DFT results

DFT (PBEsol) predicts that Sc3InN (Pm-3m, no. 221) (on the lattice of La3InN) has a density of states within about 0.2 eV of the Fermi level of 0.783 states/eV per atom, a Drude plasma energy (mean over directions) of 2.137 eV and a resistivity times mean free path, ρλ (mean over directions) of 25.64 10⁻¹⁶ Ω m².
MEAM (force field) gives the (111) face of CoAl3 (Pm-3m, no. 221) (6.5 Å film) a surface energy of 1.15 J/m2.
PET-OMat-S (machine-learned potential) predicts that the (001) face of SrNiO2 (Cmcm, no. 63) (5.6 Å film) has a surface energy of 0.94 J/m2.
hybrid DFT (HSE06) gives Ba2B3S6F (P-6c2, no. 188) a computed band gap of 3.88 eV.
hybrid DFT (HSE06) predicts that Cu2AlBS4 (I-4, no. 82) has a computed least direct gap of 3.02 eV, a density of 3.72 g/cm³ and an energy above competing phases of 12 meV/atom.
r²SCAN+rVV10 gives TiCuBe12 (Fm-3c, no. 226) a volume of 9.0 Å³/atom.
DFT (PBEsol) predicts that LuAuGe (P6_3mc, no. 186) (remark: doubtful) has a resistivity at 300 K of 69.6 μΩ cm. Experimentally, it has a resistivity of 90 μΩ cm (polycrystal, 300 K).
r²SCAN+rVV10 predicts that SnF3 (R-3) has a computed Kane energy of the transition across the least direct gap of 3.06 eV.
r²SCAN, of the electrons alone, at long wavelengths gives LiBe2(BO3)F2 (Ccc2, no. 37) a birefringence of 0.096 and a refractive index of 1.366.
DFT (r2SCAN) gives KGeH3 (potassium germyl) (Pnma, no. 62) a formation energy of -0.18 eV/atom.
DFT (PBEsol) predicts that CsCl-type HoMg has a rise of pressure for each kelvin at fixed volume and 300 K by PBEsol of 1.95 MPa/K and an absolute value of the change of pressure for each kelvin at fixed volume and 300 K by PBEsol of 1.95 MPa/K.
DFT (LDA) gives oxygen incorporated on the nitrogen sublattice (next to 2 In and 4 Sc) in ordered Sc0.75In0.25N (Cmmm, no. 65) (1 in 16) a substitution energy of -2.86 eV.
DFT (r2SCAN) predicts that YGaGeO5 (Pbam, no. 55) has a density-of-states mass of the electrons of 0.38 mₑ, an electron mass in the lightest direction of 0.36 mₑ, an electron mass in the heaviest direction of 0.42 mₑ, an electrons' distance to the next band at their edge of 1.03 eV, a density-of-states mass of the holes of 12.87 mₑ and a hole mass in the lightest direction of 4.71 mₑ.
DFT (r2SCAN) gives Sn3SF4 (R3, no. 146) a magnetic moment of 0.00 μB/atom.
r²SCAN+rVV10 predicts that Hf2InB2 (P-6m2, no. 187) has a density of 11.21 g/cm³, an energy above competing phases of -33 meV/atom, a cohesive energy of 6.53 eV/atom and a states at Fermi level of 0.23 per eV per atom.
DFT (PBEsol) predicts that the (100) surface of Co2Al3 (C2/m) (7.4 Å film) (remark: doubtful: the cells may differ in a second way, such as a distortion that only some of them made, so their differences needn't come from the stated change) has a surface energy of 1.19 J/m2.
r²SCAN+D4 predicts that 1T-zirconium disulfide has a density of 3.71 g/cm³ and an energy above competing phases of -57 meV/atom. When ZrS2 (P-3m1) is measured, the density is 3.82 g/cm³ (hexagonal, 298 K).
DFT (r2SCAN) gives rock-salt TaC (Fm-3m) (+0.8% biaxial strain in the (001) plane) a computed band gap of 0.00 eV.
DFT (r2SCAN) predicts that W2OsB2 (Immm, no. 71) has a formation energy of -0.23 eV/atom.
DFT (PBEsol) predicts that Pt2CuAl (P3m1) (on the lattice of Ag2CuAl) has a mean distance to the nearest neighbour of 2.624 Å and a mean distance from the Pt site to its 12 nearest neighbours of 2.821 Å.
SevenNet-0+D3(BJ) (machine-learned potential) gives a nanosheet of BiSbTe3 (R3m, no. 160) (1 layer) a cleavage energy of 0.43 J/m2.
DFT (r2SCAN) gives hexagonal close-packed yttrium (at 3 GPa) a resistivity from phonons at 300 K (in the basal plane) of 94.45 μΩ cm, a resistivity from phonons at 300 K (along c) of 38.67 μΩ cm, an electron-phonon coupling constant λ of 0.864 and an electrons' mean free path at 300 K of 1.782 nm. Experimentally, Y (P63/mmc) at ambient pressure has a resistivity of 35.5 μΩ cm (along c, 295 K, handbook value). Experimentally, Y (hexagonal, P63/mmc) at ambient pressure has a resistivity of 72 μΩ cm (in the basal plane). Experimentally, Y (α, P63/mmc) at ambient pressure has an electron–phonon coupling constant of 0.3.
r²SCAN+rVV10 gives TlAgS (P4/nmm, no. 129) a density of 8.24 g/cm³, an energy above competing phases of 10 meV/atom and a cohesive energy of 3.14 eV/atom.
DFT (PBE) predicts that SmRhBi (Pnma, no. 62) has a volume of 23.6 Å³/atom.